formula & symmetry & case & expt. & theory & remark & result \\
\hline
cubic Sc$_3$Ga$_3$Al$_2$O$_{12}$ & No. 230 & - & - & PBEsol, of the electrons alone, at long wavelengths & - & refractive index 2.081; birefringence 0.000 \\
AlAs with 40% AlSb, doped with 10^19.65 cm⁻³ Be, grown at 700 °C with anion share 0.5 & - & - & - & VASP (PBEsol with hybrid band edges) & - & log10 of the holes per cm³ 18.90; acceptor level 0.0535 eV; supersaturation 0.262 eV \\
hexagonal Ru$_3$Rh$_4$P$_4$ & No. 187 & - & - & r²SCAN & - & volume 13.4 Å³/atom \\
cubic plumbous fluoride & No. 225 & - & band gap 5.0 eV (CaF2 type, approximate) & PBE & - & calculated smallest direct gap 4.493 eV \\
hexagonal palladium monotelluride & No. 194 & cell parameters taken from ScTe & - & AM05 & - & density of states within about 0.2 eV of the Fermi level 0.628 states/eV per atom \\
tetragonal lithium nitride hydride & No. 88 & - & - & HSE06 & - & calculated least direct gap 3.41 eV \\
rhombohedral EuVN$_2$ & No. 166 & - & - & PBE & - & shear modulus 118 GPa; Young's modulus 293 GPa \\
coesite (silicon(IV) oxide) & No. 15 & substitutional Ag on the Si site (AgSi) (site 1 of 2), 1 in every 8 substituted & - & rSCAN & doubtful: it includes the strain energy of another functional's geometry & substitution energy 12.71 eV \\
hexagonal MgYTl & No. 189 & (10-10) surface, thickness t = 19.6 Å & - & r²SCAN & doubtful: it includes the strain energy of another functional's geometry & surface energy 1.27 J/m2 \\
LuNbO4 & I41/amd & - & - & PET-OMAD-S (machine-learned potential) & - & volume 14.1 Å³/atom \\
strontiofluorite (strontium difluoride) & - & -0.75% biaxial strain parallel to (110) & - & WC & doubtful & hole mass (harmonic mean over directions) 2.096 m_e \\
tetragonal KMgBi & No. 129 & - & band gap 0.02 eV (single crystal, 5.2 K, scanning tunnelling spectroscopy) & PBE & - & calculated smallest direct gap 0.460 eV \\
tetragonal ZrNb$_2$B$_2$ & No. 127 & - & - & r²SCAN & - & volume 13.3 Å³/atom \\
β-Si3N4 & P63/m & started as P63/m & Si3N4 (amorphous): band gap 5.0 eV (approximate value) & PBE & - & calculated band gap 4.34 eV \\
TiN: the TiN(001) surface with 2 O, 1 W and 3 H added, structure 8e690c & - & - & - & r²SCAN & - & energy from the start -9.79 eV \\
cubic VW & No. 221 & - & - & AM05 & doubtful: it includes the strain energy of another functional's geometry & energy of mixing from V and W in the Im-3m structure -78.27 meV/atom \\
tetragonal MgAl$_2$SiP$_4$ & No. 82 & - & - & time-dependent LDA & - & main peak of electron energy loss by TDDFT 16.6 eV \\
monoclinic La$_2$O(CN$_2$)$_2$ & No. 12 & - & - & r²SCAN & - & net moment 0.00 μB/atom \\
zinc-blende SiGe & F-43m & - & - & MS2 & - & volume 21.4 Å³/atom \\
rhombohedral Ba$_2$NF & No. 166 & - & - & r2SCAN+rVV10 & - & density 5.68 g/cm³; cohesive energy 4.56 eV/atom \\
trigonal platinum disulphide & No. 164 & ultrathin sheet, 2 ML & - & PBEsol & doubtful: it includes the strain energy of another functional's geometry & cleavage energy 0.11 J/m2 \\
tetragonal Rb$_2$VNCl$_5$ & No. 139 & - & - & r2SCAN+rVV10 & - & largest atomic moment 1.30 μB; magnetisation 0.00 T \\
trigonal LaTiTaO$_6$ & No. 149 & - & - & r²SCAN & - & volume 13.5 Å³/atom \\
rhombohedral sodium hexafluorotantalate & No. 148 & - & - & HSE06 & - & calculated band gap 8.82 eV \\
cubic PdSiSe & No. 198 & - & - & PBEsol, on the structure from r2SCAN+rVV10, of the electrons alone, at long wavelengths & - & refractive index in PBEsol 5.384; birefringence in PBEsol 0.000 \\
rhombohedral Ni$_3$MnO$_4$ & No. 166 & - & - & PET-OMat, quasi-harmonic to first order (on a structure that the potential relaxed and DFT didn't) & - & mean linear thermal expansion at 300 K by a learned potential 11.2 10⁻⁶/K; mean linear thermal expansion from 300 to 1000 K by a learned potential 12.7 10⁻⁶/K; mean Grüneisen parameter at 300 K by a learned potential 1.63; thermal expansion along a at 300 K by a learned potential 9.0 10⁻⁶/K; thermal expansion along b at 300 K by a learned potential 9.0 10⁻⁶/K; thermal expansion along c at 300 K by a learned potential 15.7 10⁻⁶/K \\
cubic calcium magnesium tungstate & No. 225 & - & - & vdW-DF2 & - & hole mass (harmonic mean over directions) 1.337 m_e \\
hexagonal Nb$_2$Sb$_3$S$_4$F & No. 187 & - & - & r²SCAN & - & width of the clear window above the lowest plasmon 0.00 eV; width of the hyperbolic range of photon energy 0.90 eV; chroma C* 4; lightness L* 77; redness a* 2; yellowness b* 4 \\
TiP2Se3S3 & P-3 & - & - & r²SCAN & - & density 3.19 g/cm³; energy above competing phases 14 meV/atom; cohesive energy 3.70 eV/atom \\
hexagonal La$_2$BiI & No. 194 & - & - & PBE & - & density 6.95 g/cm³; energy above competing phases 60 meV/atom; cohesive energy 4.13 eV/atom; states at Fermi level 0.55 per eV per atom \\
monoclinic ZnAu$_2$O$_4$ & No. 14 & temperature: 300 & - & r²SCAN & - & lattice thermal conductivity in its best direction at 300 K by the Boltzmann equation in r2SCAN 8.40 W/(m K); lattice thermal conductivity in its worst direction at 300 K by the Boltzmann equation in r2SCAN 4.26 W/(m K); ratio of the best direction's lattice thermal conductivity to the worst's at 300 K by the Boltzmann equation in r2SCAN 1.97; mean lattice thermal conductivity with one isotope of each element at 300 K by the Boltzmann equation in r2SCAN 6.85 W/(m K); mean width of the phonons, as a share of their frequency, in r2SCAN at 300 K 1.7 %; share of the lattice thermal conductivity that is tunnelling between modes at 300 K by the Boltzmann equation in r2SCAN 3 % \\
hexagonal LiMo$_2$B$_6$ & No. 191 & - & - & time-dependent r2SCAN & - & main peak of electron energy loss by TDDFT 24.4 eV \\